Simulation summary

| formula | symmetry | case | observed | theory | remark | result |
|---|---|---|---|---|---|---|
| chalcopyrite AgInSe2 | - | In-on-Ag antisite | - | HSE | further charges may be stable | (+2/+1) charge transition level above the VBM 0.89 eV; (+2/+1) charge transition level below the CBM 0.04 eV; (+1/0) charge transition level above the VBM 0.92 eV; (+1/0) charge transition level below the CBM 0.01 eV |
| orthorhombic CsLu(AsO4)F | Pna2_1, #33 | - | - | HSEsol | - | computed direct band gap 6.15 eV; ρ 5.32 g/cm3; decomposition energy ΔE_d (compound minus competing phases) -17 meV atom⁻¹ |
| orthorhombic YCr3Fe9 | Imm2, #44 | - | - | r²SCAN | - | spontaneous magnetization 1.24 T; Fermi-level spin polarization 6 % |
| LiTmIn2Cl6 | P21/c | - | - | r²SCAN+rVV10 shifted to the HSE06 gap | - | static refractive index n(0) 1.98; electronic dielectric constant 3.93; n at 589 nm 2.05; long-wavelength birefringence 0.011; birefringence at a wavelength of 589 nm 0.012; Abbe value 20 |
| Li6HfTi2N6 | P-3 | - | - | r²SCAN | - | CBM effective mass 1.00 m0 |
| monoclinic SrSn(PO4)2 | C2/c, #15 | - | - | r²SCAN | - | average net Bader charge per Sr atom 1.73 e; average net Bader charge per Sn atom 2.74 e; average net Bader charge per P atom 3.89 e; average net Bader charge per O atom -1.53 e |
| β-Sn | - | +4.5% shear, axes [110] and [001] | unstrained Sn (I41/amd): band gap 0 eV (a metal, no gap) | r²SCAN | - | computed E_g 0.00 eV |
| A-type La2O3 | - | Y–vacancy complex (Y_{La}–V_{O}) | - | HSE | - | (+2/+1) charge transition level above the VBM 3.94 eV; (+2/+1) charge transition level below the CBM 1.36 eV; (+1/0) charge transition level above the VBM 4.16 eV; (+1/0) charge transition level below the CBM 1.15 eV; (0/-2) charge transition level above the VBM 5.09 eV; (0/-2) charge transition level below the CBM 0.22 eV |
| monoclinic Co2V2O7 | C2/c, #15 | - | - | r²SCAN+U | - | computed direct band gap 2.41 eV |
| tetragonal Co3CuAl4 | P4/mmm, #123 | - | - | r²SCAN | - | rigidity modulus 110 GPa; Young modulus 269 GPa; Poisson's ratio ν 0.23; ρ 6.14 g/cm3; incompressibility K 165 GPa; elastic anisotropy (universal index) 0.63 |
| orthorhombic Sc5SeS4 | Immm, #71 | - | - | r²SCAN | - | mean Bader atomic volume of scandium 10.9 Å3; mean Bader atomic volume of selenium 27.6 Å3; mean Bader atomic volume of sulfur 25.0 Å3 |
| tetragonal ZrNbAs | P4/nmm, #129 | - | - | AM05 | - | computed E_g 0.00 eV |